First-principles data

According to r²SCAN, HfNiCuIn [F-43m] has an electron-phonon coupling strength λ of 0.278 and a 300 K electron mean free path of 7.648 nm.
At the r2SCAN+rVV10 with HSE06 band edges level, Pm-3m NdHg(100) on P41212 TeO2(100) (remark: this method failed a lab check: a barrier's change between two metals on one substrate; 4f levels left out) shows a Schottky barrier to the conduction band of 1.85 eV and a Schottky barrier to the valence band of 2.28 eV.
According to DSH, face-centered cubic argon (biaxial ε∥ = -0.8%, (111) plane) (remark: doubtful: the differences between the cells may be largely numerical noise or rounding) has a computed band gap Eg of 14.70 eV. As measured, unstrained Ar (Fm-3m) has a band gap of 14.2 eV (exciton series limit in absorption and reflection).
According to HSE06, Se substituting for N at the Pt(311)/GaN(10-10) interface (2.02 x 10^14 cm^-2) (remark: a lone dopant may differ; an idealized interface; the same calculation in r2SCAN failed its lab check on Si and Ge) has an E(N site, bulk GaN) − E(main interface site) of 3.20 eV, a relative energy (substituting for N in atomic layer 3 of GaN, vs. main interface site) of 1.18 eV and an E(N site, 1st atomic layer of GaN) − E(main interface site) of 0.00 eV.